DFT results

r2SCAN meta-GGA run on LiPt2Bi3 (space group R3m) finished: computed bandgap = 0.00 eV
WC run on C (space group Fd-3m), +1.6% biaxial strain in the (001) plane finished: V/N = 5.9 Å³ per atom [lab value: unstrained C (Fd-3m): volume = 5.67 Å³/atom (diffraction)]
PBE0@PBE run on KTaO3 (space group Pm-3m), -1.2% biaxial strain in the (001) plane finished: computed direct band gap = 5.226 eV [lab value: unstrained KTaO3 (Pm-3m): smallest direct gap = 4.35 eV (single crystal, spectroscopic ellipsometry)]
DFT (PBEsol) run on antifluorite Rb2Te (space group Fm-3m, No. 225) (remark: without LO-TO splitting) finished: highest phonon wavenumber at q = 0 (without LO–TO splitting) = 83 1/cm
r2SCAN meta-GGA run on Sr3La2Al2O7(O2)2 (space group I4/mmm, No. 139) finished: mass density = 5.52 g/cm³, energy relative to competing phases = 32 meV atom⁻¹, cohesive energy = 5.88 eV atom⁻¹
r2SCAN meta-GGA run on EuAcO3 (space group Pnma, No. 62) finished: maximum magnetic moment on an individual atom = 5.94 μB, J_s = 0.84 T, energy by which FM order is favored over the best competing order = 2 meV per magnetic atom
r2SCAN meta-GGA run on K2LiBO3 (space group C2) finished: computed bandgap = 4.48 eV
PBE+D3(BJ) run on Y2Bi2Se3Te3 (space group Cm, No. 8), atomically thin sheet, 2 layers finished: cleavage energy E_cl = 0.56 J/m2
DFT-LDA run on Ti2Cd (space group I4/mmm, No. 139) finished: density of states within about 0.2 eV of the Fermi energy = 0.663 states/eV per atom
r2SCAN meta-GGA run on Ce2ScB6C3 (space group P6/mmm) finished: modulus of rigidity = 143 GPa, tensile modulus = 337 GPa
PBEsol on HSE06 bands + SOC run on rutile GeO2 (space group P4_2/mnm, No. 136), +0.5% biaxial strain in the (001) plane finished: one-third of the trace of the electron mobility tensor at 300 K = 384.1 cm²/Vs, average electron mobility μ_e parallel to the strain plane at 300 K = 339.9 cm²/Vs, μ_n (300 K, normal to strain plane) = 472.6 cm²/Vs
r²SCAN+rVV10 run on HgAlS2 (space group P2_1/c, No. 14) (remark: without LO-TO splitting) finished: highest phonon wavenumber at q = 0 (without LO–TO splitting) = 511 1/cm
DFT-LDA run on Li2ZrN2 (space group P-3m1), +2% uniaxial strain along [11-20] finished: computed bandgap = 1.67 eV
DFT (PBEsol) run on SrCuGe3 (space group I4mm, No. 107) finished: formation energy = -0.39 eV atom⁻¹
r²SCAN+U+rVV10 run on La2NiO4 (space group I4/mmm) finished: formation energy = -3.04 eV atom⁻¹
r2SCAN meta-GGA run on Cs2Pb2Si4O11 (space group P1, No. 1) finished: formation energy = -2.52 eV atom⁻¹
DFT (PBEsol) run on MnNiF4 (space group Cmmm, No. 65), +0.75% biaxial strain in the (100) plane finished: lattice parameter along the a axis = 6.644 Å, unit-cell parameter b = 6.773 Å, lattice parameter c = 3.170 Å, mass density = 4.415 g/cm³, mean nearest-neighbour distance = 2.026 Å, d_min(Ni–first shell) = 2.014 Å
linear response in PBEsol run on TiTa6W (space group R3m, No. 160) finished: λ_e-ph = 0.90
r²SCAN+U run on MnFe2V3O12 (space group Cc, No. 9) finished: computed E_g^dir = 0.88 eV
r2SCAN meta-GGA run on RuAl6 (space group R-3) finished: softest optical mode frequency at q = 0 (negative if unstable) = 148.4 1/cm
r²SCAN+D3(BJ) run on BiBr3 (space group C2/m, No. 12), point defect Pb_Bi, 1 in 8 finished: lattice parameter along the a axis = 7.151 Å, unit-cell parameter b = 12.38 Å, lattice parameter c = 6.843 Å, ⟨d⟩ from the doped site to its 6 NNs = 2.882 Å, volume change per atom = -0.404 %
PBEsol+DMFT at 600 K, paramagnetic run on Ni2PdBr6 (space group P-3m1, No. 164), double counting: following, kelvin: 600 finished: paramagnetic DFT+DMFT gap = 0.9 eV, maximum persistent local magnetic moment along one axis in the paramagnetic state (DMFT) = 1.9 μB, maximum root-mean-square z component of the instantaneous local moment in DMFT = 1.90 μB
PBE+D3(BJ) run on MnC2O6 (space group P2_1/c, No. 14) finished: largest on-site spin moment = 2.894 μB
r²SCAN, of the electrons alone, at long wavelengths run on Cd2At2IO9(IO3) (space group P2_1, No. 4) finished: optical anisotropy Δn = 0.044, refractive index = 2.141